Sn2HgBi2 intermetallic (I4/mmm, tetragonal) | DFT (PBEsol) | formation enthalpy 0.12 eV atom⁻¹
lead ytterbium bromide (PbYbBr4) (P2/m, monoclinic) | r2SCAN+rVV10 | in-plane electron mass 0.59 mₑ | DOS effective mass md* of the conduction band 1.7 mₑ | effective conduction band density of states (300 K) 5.5e+19 per cm³ | energy separation to the next conduction band 0.64 eV | in-plane hole effective mass 35 mₑ | hole DOS effective mass 41 mₑ
nickel molybdenum fluoride (NiMoF6) (R-3, rhombohedral) | vdW-DF2 | maximum atom-resolved spin moment 1.577 Bohr magnetons
CsSbBrF3 (P-1) | r2SCAN meta-GGA | mean Bader atomic volume of cesium 37.2 Å^3 | mean Bader atomic volume of antimony 19.8 Å^3 | mean Bader atomic volume of bromine 41.9 Å^3 | mean Bader atomic volume of fluorine 16.4 Å^3
Nb2C (niobium hemicarbide) (Pbcn, orthorhombic), (221)-oriented surface | r2SCAN meta-GGA | surface energy σ 3.00 J m⁻²
Na2Sr3CaZn5Si5 (R3m, rhombohedral), (0001)-oriented surface | r2SCAN+rVV10 | surface energy σ 0.26 J m⁻²
ordered In0.5Ga0.5P0.25As0.75 (Pm, monoclinic), neutral indium vacancy (V_In) (next to 3 As and 1 P), simulation box of 32 atoms | r2SCAN+rVV10 | calculated largest eigenvalue gap in the neighborhood of the Fermi level 0.433 eV | calculated E_gap (HOMO-LUMO) 0.000 eV
strontium dysprosium copper oxide (SrDy2CuO5) (Pnma, orthorhombic) | r2SCAN shifted to the HSE06 gap (remark: 4f levels left out) | direct absorption edge (α = 1 μm⁻¹) 3.85 eV | calculated absorption onset relative to the band gap 0.00 eV | direct absorption edge (α = 10 μm⁻¹) 3.89 eV | α_dir(589 nm) 0.00 per μm | theoretical maximum power conversion efficiency of a 0.5 μm thick solar cell from direct absorption 0.2 %
TiAu3Al intermetallic (Pm-3m, cubic) | r2SCAN meta-GGA | mean Bader atomic volume of titanium 10.2 Å^3 | mean Bader atomic volume of gold 22.7 Å^3 | mean Bader atomic volume of aluminum 6.7 Å^3
I4/mcm Ni2B(110) on P4/nmm InBi(001) | r2SCAN+rVV10 | work of interfacial separation 2.67 J m⁻² | closest atomic contact across the interface 2.56 angstrom | contact potential difference V_CPD 0.32 eV
Ca8IrSn2 intermetallic (C2/m, monoclinic) | r2SCAN meta-GGA | interband contribution to ε2 at 3 eV 9.5 | interband contribution to ε2 at 5 eV 4.1
NiSe2Cl (C2/m, monoclinic) | HSE06 hybrid DFT | calculated Eg 0.00 eV
barium indium iridium oxide (Ba2InIrO6) (Fm-3m, cubic) | r2SCAN meta-GGA | total DOS at the Fermi energy calculated with SOC 0.22 per eV per atom
TaW3S7Te (P3m1, trigonal), chlorine substitutional on sulfur (Cl_S) (site 3 of 7), substitution level 1/28 | rev-vdW-DF2 | density of states within about 0.4 eV of the Fermi energy 0.301 states/eV per atom
BiAuO3 (Pnma), Au vacancy, in equilibrium with the phases into which the crystal would decompose | r2SCAN+rVV10 with HSE06 band edges | formation energy with the Fermi level at midgap 1.93 eV
corundum (aluminum(III) oxide), complex of a carbon substitutional on aluminum and a fluorine substitutional on oxygen (C_Al–F_O) | HSE06 hybrid DFT (remark: C_Al–F_O can rearrange into a lower defect) | Eb (isolated defects minus complex) for p-type limit, EF = Ev -0.07 eV | Eb (isolated defects minus complex) for EF = Ev + Eg/2 0.56 eV | Eb (isolated defects minus complex) for neutral defects 4.25 eV
Ba2GeTe2Se2 (P2_1/m, monoclinic), selenium vacancy (V_Se) | r2SCAN+rVV10 with HSE06 band edges (remark: further charges may be stable) | zero-phonon transition energy for electron capture by the q = +2 defect 1.07 eV | classical nonradiative multiphonon (NMP) barrier for electron capture in charge state +2 0.09 eV
AlN (P42/mnm), N vacancy | r2SCAN with HSE06 band edges | photoluminescence linewidth at room temperature for recombination of a valence-band hole with the defect in charge state 0 0.61 eV
orthorhombic platinum monogermanide | PET-OMat (a learned potential that was trained on PBE), at its own relaxed structure and not DFT's | formation enthalpy -0.46 eV atom⁻¹ [experimental value: formation enthalpy = -90.79 kJ/mol (direct synthesis calorimetry)]
ZnHfS2O (Cc, monoclinic) | r2SCAN meta-GGA | volume 17.4 Å3/atom
ordered NaAl0.25Ga0.75O2 (P1, triclinic) | DFT (PBEsol) (remark: doubtful) | reciprocal of the direction-averaged inverse hole effective mass 4.039 mₑ
lanthanum iron rhodium germanide (LaFeRhGe2) (I-4m2, tetragonal) | r2SCAN + spin-orbit coupling | Fe orbital magnetic moment (spin quantization axis along [1 −1 0]) 0.075 Bohr magnetons | Rh orbital magnetic moment (spin quantization axis along [1 −1 0]) 0.000 Bohr magnetons
NaAg2PtCl8 (P2/m) | r2SCAN+rVV10 | total DOS at the Fermi energy calculated with SOC 0.18 per eV per atom
Sr2Bi4Ti5O18 (P1) | r2SCAN meta-GGA | conduction-band effective mass at 3° to the b direction 0.76 mₑ | conduction-band effective mass at 3° from the a axis 0.80 mₑ
MgY2 intermetallic (P4/mmm, tetragonal) | SOGGA | volume 28.0 Å3/atom
ReGa2 intermetallic (P6_222, hexagonal), non-spin-polarized | r2SCAN meta-GGA | ρ_calc 12.48 g/cc | cohesive energy (E_coh) 4.44 eV atom⁻¹ | DOS at the Fermi level 0.604 per eV per atom
NaAgS2O3·H2O (Pc, monoclinic) | r2SCAN meta-GGA | O 2p orbital occupancy per atom 4.9 | mean energy of the filled oxygen 2p states measured from the valence band edge -4.96 eV
IrO2(100) grown on MgGeN2(010) | r2SCAN+rVV10 | closest atomic contact across the interface 1.78 angstrom | interface dipole barrier 1.43 eV
Co5B2P (Fmmm, orthorhombic) | DFT (PBEsol) (remark: doubtful: it relaxed to a cell whose proportions differ from the given one's by over 8%) | density of states within about 0.4 eV of the Fermi energy 0.954 states/eV per atom | spin polarization near the Fermi level -23.14 % | maximum atom-resolved spin moment 0.522 Bohr magnetons
SrCa5Mg3 intermetallic (P6_3/mcm, hexagonal) | r2SCAN meta-GGA | plasma frequency 3.02 eV | RMS Fermi velocity 3.81 ×10⁵ m/s | ρ0λ product 22.4 ×10⁻¹⁶ Ω m² | minimum unscreened plasma frequency 2.81 eV | ωp,max 3.40 eV | best-axis ρλ 17.2 ×10⁻¹⁶ Ω m²
PdS(001) covered by Ti(10-10) | r2SCAN+rVV10 with HSE06 band edges (remark: this method failed a lab check: a barrier's change between two metals on one substrate) | n-type SBH -0.15 eV | p-type SBH 1.03 eV
2H-caesium nickel fluoride, temperature: 300 K | r2SCAN+U | median phonon MFP for thermal transport 15 nm | median vg (heat carriers) 4.6 km/s | median relaxation time τ of the heat carriers 3.4 ps